Computed values

AgCu4Sr [F-43m] by r²SCAN → distance between nearest copper atoms 2.53 Å, dNN(Cu–Ag) 3.01 Å, dNN(Sr–Cu) 3.02 Å
Sr2ZrGeS5 [Cmc21] by r²SCAN → energy spacing of the two uppermost valence bands 0.55 eV
ordered ScAs0.25Sb0.75 [Cmmm] by r²SCAN → minimum optical phonon frequency ω_min at the Γ point (imaginary modes negative) 80.10 cm-1
Na2Mg(SO4)2·16H2O [P-1] by r2SCAN+rVV10 → mean Bader basin volume V_Bader of Na 8.4 Å³, mean Bader basin volume V_Bader of Mg 4.6 Å³, mean Bader basin volume V_Bader of H 1.9 Å³, mean Bader basin volume V_Bader of S 3.6 Å³, mean Bader basin volume V_Bader of O 18.6 Å³
AsLa6Sb2Te3 [C2/m] by r2SCAN+rVV10 → La 5d partial density of states at the Fermi level per eV per La atom 0.65, La 4f partial density of states at the Fermi level per eV per La atom 0.11, Sb 5s partial density of states at the Fermi level per eV per Sb atom 0.002, Sb 5p partial density of states at the Fermi level per eV per Sb atom 0.079, As 4s partial density of states at the Fermi level per eV per As atom 0.002, As 4p partial density of states at the Fermi level per eV per As atom 0.048
BaGa2SnS6 [C2/c] by r2SCAN+rVV10 → mean atomic volume 23.7 Å³/atom
tetragonal tungsten bronze Ba3Nb4O15Ti by r2SCAN shifted to the HSE06 gap → n(E ⊥ c) at 589 nm 2.26, refractive index nc at 589 nm 2.24; vs expt.: refractive index = 2.332 (at 589.3 nm, in the basal plane, 298 K), refractive index = 2.276 (at 643.8 nm, along c, 298 K)
HgZn5S5Se [P3m1], Te substituting for S (site 5 of 5), 1 in 20 by B1WC → calculated largest spacing between adjacent energy levels near the Fermi level 1.955 eV, calculated HOMO-LUMO energy gap ΔEHL 1.955 eV
Cs3O3Sb [P213] by r2SCAN+rVV10 shifted to the HSE06 gap → E_onset (direct absorption, α = 10/μm) 4.31 eV, direct absorption coefficient at 589 nm 0.00 per μm, ideal solar conversion efficiency of a 0.5 micron thick PV cell without phonon-assisted absorption 0.0 %
HNaSe [P4mm] by HSE06+BSE → Eb (lowest direct exciton) 0.841 eV
CsCo3O6 [C2/m] by r²SCAN → net spin moment 0.00 μB per atom
Ca5In2Sb6 [Pbam], evaluated at temperature T = 300 K by r2SCAN+rVV10 → frequency at 50% cumulative lattice thermal conductivity 35 cm-1, frequency at 90% cumulative lattice thermal conductivity 90 cm-1
hexagonal close-packed Ti by revTPSS → C33 206 GPa, C44 47.8 GPa, C66 52.5 GPa; vs expt.: C33 = 181 GPa (hcp alpha, single crystal, ultrasonic), C44 = 46.7 GPa (hexagonal, single crystal, 293 K), C66 = 35.2 GPa (single crystal)
Au3N2Ta6 [P-31m] by r²SCAN → shear modulus of elasticity 58 GPa, modulus of elasticity in tension 159 GPa
LaMg9Ga3 [C2/m] by r²SCAN → unscreened Drude plasma frequency ħω_p 4.45 eV, smallest principal value of unscreened ħω_p 3.54 eV, lowest plasmon energy 11.92 eV, Q_LSP (−ε′/ε″) at 633 nm 0.87, αs (opaque sample) 24 %, daylight transmission at 10 nm thickness 18 %
Zn(HSeO3)2·4H2O [C2/c] by r2SCAN+rVV10 → CB effective mass me* at 6° from the a* direction 2.1 m_e, conduction-band effective mass along b 5.3 m_e, effective electron mass at 6° to the c direction 18 m_e
GaNNb3 [Cmcm] by Boltzmann equation in r2SCAN → fractional contribution of intermode tunnelling to κph at T = 300 K from the phonon Boltzmann equation in r2SCAN 0.86 %, mean ratio of phonon line width to phonon frequency at 300 K (DFT-BTE, r2SCAN) 0.41 %
Nb3Pt2W3 [Pmm2] by PET-OMat-S (machine-learned potential) → minimum optical phonon frequency ω_min at the Γ point (imaginary modes negative) 77.18 cm-1
Ta2Ir2SnGe [Pm] by r²SCAN → tantalum 5d occupation number per atom 3.8, VBM-referenced center of mass of the occupied Ta 5d partial DOS -2.29 eV, iridium 5d occupation number per atom 7.9, VBM-referenced center of mass of the occupied Ir 5d partial DOS -3.22 eV, tin 5s occupation number per atom 1.3, VBM-referenced center of mass of the occupied Sn 5s partial DOS -7.97 eV
Ca2LaZn [Cmcm], (041) surface by r2SCAN+rVV10 → WF 2.94 eV
Pd5Pt [Cmmm] by r²SCAN → density of states at the Fermi level 1.44 per eV per atom
1T-HfSe2 [P-3m1] by r2SCAN+rVV10 → calculated direct gap Eg,dir with spin-orbit coupling included 1.52 eV; vs expt.: smallest direct gap = 2.02 eV (1T, reflectivity)
O4VY [I41/amd] by r²SCAN → minimum optical phonon frequency ω_min at the Γ point (imaginary modes negative) 92.38 cm-1
YScCSe [P-3m1] by r²SCAN → optical absorption per unit volume of a small spherical particle in water between 400 and 700 nm 12 μm²/μm³, optical absorption per unit volume of a small spherical particle in water between 700 and 1350 nm 2.4 μm²/μm³
Cl5CsRb2Sr [Immm] by r2SCAN+rVV10 shifted to the HSE06 gap → refractive index along the a axis at 589 nm 1.58, nb(589 nm) 1.57, refractive index nc at 589 nm 1.58
MnOsSi2 [P21], at a pressure of 12 GPa by r²SCAN → N(E) within ~0.2 eV of EF 0.398 states/eV per atom, spin polarization P close to the Fermi level -74.85 %, maximum site-projected spin moment 1.048 Bohr magnetons
S5SeSn2Zr [P3m1], -0.8% biaxial strain parallel to (0001) by rVV10 → minimum optical phonon frequency ω_min at the Γ point (imaginary modes negative) 21.38 cm-1
AsLi2Na [Fm-3m] by r2SCAN+rVV10 → net spin moment 0.00 μB per atom
CuO8W2Y [P-1], conduction electrons by HSE06 + spin-orbit coupling → (PF/τ)_max (300 K) 9.4 ×10¹⁰ W/(m K² s), (PF/τ)_max (600 K) 20 ×10¹⁰ W/(m K² s), (PF/τ)_max (900 K) 24 ×10¹⁰ W/(m K² s)
CsEr5S8 [C2/m] by HSE (remark: 4f levels left out) → calculated minimum direct band gap 3.16 eV
Eu3O6Tc [R-3] by r²SCAN → net spin moment 2.20 μB per atom
YPd2In [Fm-3m], (110) surface, ending in YPd2In over YPd2In by r²SCAN → Δz of surface Y (positive away from the slab center) 0.08 Å, Δz of surface Pd (positive away from the slab center) -0.17 Å, Δz of surface In (positive away from the slab center) 0.01 Å